First-principles data

According to DFT (r2SCAN), Sc2ZrGa (P4/mmm) has a bare Drude plasma energy of 3.81 eV, a lowest bare plasma energy over all polarisations of 2.64 eV, a lowest plasmon energy ħω_pl of 14.54 eV, a localised surface plasmon Q factor (−ε_1/ε_2) for 633 nm light of 0.07, a solar absorptance of an opaque sample of 43 % and a light transmittance τ_v of a 10 nm layer of 26 %.

At the DFT (r2SCAN) level, Mg2Hf2Ir3 (R-3m) (remark: metallic, and in good metals electrons carry most of the heat) shows a bulk-to-shear modulus ratio of 2.41, a P-wave velocity V_P of 4.07 km s⁻¹, a transverse elastic wave velocity v_t of 2.10 km s⁻¹, an average elastic wave velocity v_m of 2.36 km s⁻¹, a θ_Debye of 266 K and an amorphous limit of the lattice thermal conductivity of 0.66 W/m·K.

At the DFT (r2SCAN) level, YHf3Ru4 (R-3m) shows a CIELAB lightness L* of 75, a CIELAB a* (+ red, − green) of 3, a b* (CIELAB color) of 6 and a CIELAB chroma C* of 6.

At the DFT (r2SCAN) level, NiIrZnGa (F-43m) shows a bulk modulus under hydrostatic loading of 200 GPa.

At the r2SCAN+rVV10 level, LiTlBa2Mg4W2O8(PO4)4 (C2/m) shows a bulk modulus K of 68 GPa.

At the the study of a defect (r2SCAN, against HSE06's band edges) level, a Cr dopant on an Al site in BaAlBO4 (Cm) shows a defect formation energy (DFE) with E_F at the center of the band gap, under defect-favoring growth conditions of 1.78 eV.

At the r2SCAN+rVV10 and r2SCAN level, CsSmS2 (R-3m) shows a frequency ω of the strongest infrared-active mode of 168 cm^-1, an intensity of the strongest infrared line of 1190 km/mol, a total IR intensity of 1523 km/mol and a max. polar LO freq. of 287 cm^-1.

According to DFT (LDA), CF4 phase II (at 8 GPa) has a volume per atom of 8.8 A^3/atom. Experimentally, CF4 (C2/c) at ambient pressure has a volume of 13.28 Å³/atom (diffraction).

At the DFT (r2SCAN) level, LaZn13 (Fm-3c) shows a reflectance at a wavelength of 450 nm of 68 %, a reflectance at a wavelength of 550 nm of 67 %, a reflectance at a wavelength of 633 nm of 65 % and a reflectance at a wavelength of 650 nm of 64 %.

According to DFT (r2SCAN), PrCr2Si2C (P4/mmm) has a slope of ω(P) for the highest-energy phonon of 6.0 cm-1/GPa, a mode Grüneisen parameter γ(ω_max) of 1.50, a lowest mode Grüneisen constant from 50 cm-1 upwards of 0.66 and a volumetric elastic modulus of 143 GPa.

At the r2SCAN+rVV10 level, a-(HfO2)0.5(WO3)0.27(BaO)0.23 (remark: a learned potential made the glass; this method failed its lab check; its conductivities tend to be low) shows an AF thermal conductivity at 600 K of 0.594 W/m·K.

According to DFT (r2SCAN), the Mössbauer signal from 119Sn nuclei in SrCa2SnO (P4/mmm) has a Sn Mössbauer isomer shift with respect to CaSnO3 or SnO2 of 1.69 mm/s, a Sn quadrupole splitting of -0.51 mm/s, a tin electric field gradient (V_zz) of 6.12 ×10²¹ V/m² and a quadrupole asymmetry parameter for tin of 0.00.

At the r2SCAN+rVV10 shifted to the HSE06 gap level, RbCdP (P-6m2) shows a refractive index perpendicular to the c axis at 589 nm of 3.12 and a n (E ∥ c, λ = 589 nm) of 2.35.

According to r2SCAN+U, Ca2CoPoO6 (P21/c) has a calculated E_g^dir of 0.92 eV and a calculated E_g (with SOC) of 0.95 eV.

According to DFT (r2SCAN), Sr4LaMg5 (P4/mmm) has a first-neighbor distance r(La–Mg) of 3.47 angstrom and a first-neighbor distance r(Sr–Mg) of 3.61 angstrom.

According to DFT-PBEsol, Hg2Zn4S3Te3 (P3m1) has a bulk modulus K of 55 GPa.

At the hybrid DFT (HSE06) level, W on C's site in 3C-SiC (F-43m) shows an E_ZPL (hole capture, initial charge +1) of 1.36 eV, a lattice reorganization energy λ (h⁺ capture, initial q = +1) of 0.35 eV, an average phonon energy for hole capture in charge state +1 of 65 meV, a crossing-point barrier for nonradiative multiphonon hole capture by the center in charge state +1 of 0.74 eV, an emission peak energy for radiative hole capture in charge state +1 of 1.01 eV and a photoluminescence linewidth at room temperature for recombination of a valence-band hole with the defect in charge state +1 of 0.38 eV.

At the DFT (r2SCAN) level, Sc2MgMn (P4/mmm) shows a quadrupole asymmetry parameter for manganese of 0.00, a magnitude of the Mn quadrupole coupling constant of 5.57 MHz and a frequency of the uppermost Mn NQR line of 1.67 MHz.

According to r2SCAN+rVV10 shifted to the HSE06 gap, δ-CsPbI3 (Pnma) has a photon energy hν at the 1 per micron onset of direct absorption of 3.29 eV, a calculated energy difference ΔE (absorption onset minus band gap) of 0.09 eV, a photon energy hν at the 10 per micron onset of direct absorption of 3.94 eV, an α_direct at λ = 589 nm of 0.00 per μm and an ideal solar cell efficiency for a 0.5 μm thick absorber with direct absorption only of 2.2 %.

At the MACE-MPA-0 (machine-learned potential) level, BaSrLaHfO6 (Cm) shows a highest Γ-point phonon frequency of the simulation cell of 647.3 cm^-1.

According to r2SCAN+rVV10, an orthorhombic ZrSi(010)/orthorhombic Ag2SiO3(001) stack (remark: this method failed a lab check: work of separation) has a work of separation (WoS) of 2.09 J/m².

At the DFT (r2SCAN) level, V5CuB6 (Amm2) shows a volume per atom of 8.9 A^3/atom.

According to DFT-PBEsol, the (010) surface plane of BaMgSi (Pnma) (7.1 Å film) has a work function Φ of 3.10 eV.

According to r2SCAN and HSE06, distorted inverse spinel LiCuVO4 has a max. polar LO freq. of 963 cm^-1.

At the DFT (r2SCAN) level, Nb6MoRu5 (Immm) shows an ε_2 at 3 eV excluding the intraband (Drude) term of 28 and an ε_2 at 5 eV excluding the intraband (Drude) term of 19.

At the DFT (r2SCAN) level, Eu2Hf2O7 (Fd-3m) shows a site-resolved magnetic moment (Eu) of 5.99 μ_B.

According to DFT (r2SCAN), SrGa2Al4 (Cmmm) has an ε_2 at 3 eV excluding the intraband (Drude) term of 17 and an ε_2 at 5 eV excluding the intraband (Drude) term of 3.2.

At the DFT (r2SCAN) level, ThMnSbN (P4/nmm) shows a volume per atom of 21.4 A^3/atom.

According to r2SCAN+rVV10, a trigonal SiO2(10-10)/TiO2(110) (P42/mnm) stack, lattice match 3 has a minimum atom–atom distance between film and substrate of 1.62 angstrom.

According to DFT-PBEsol, Ba4CaSe5 (R-3m) (+2.25% shear strain between [0001] and [1-100]) has an average nearest-neighbor distance ⟨d_NN⟩ of 3.155 angstrom, a minimum distance from Se to its nearest neighbors of 3.011 angstrom and a longest Se bond length in the first coordination shell of 3.268 angstrom.

According to r2SCAN+rVV10, C12H10BrNO (P-1) has an occupation n_2p per C atom of 2.8, an occupied C 2p band centre relative to the VBM of -4.74 eV, an occupation n_1s per H atom of 0.7, an occupied H 1s band centre relative to the VBM of -5.45 eV, an occupation n_2p per O atom of 4.6 and an occupied O 2p band centre relative to the VBM of -2.99 eV.

According to DFT (r2SCAN), the (001) surface plane of Sc4AgAl3 (Pmmm) (top layer ScAl, then ScAl and ScAl) has a work function Φ of 3.76 eV.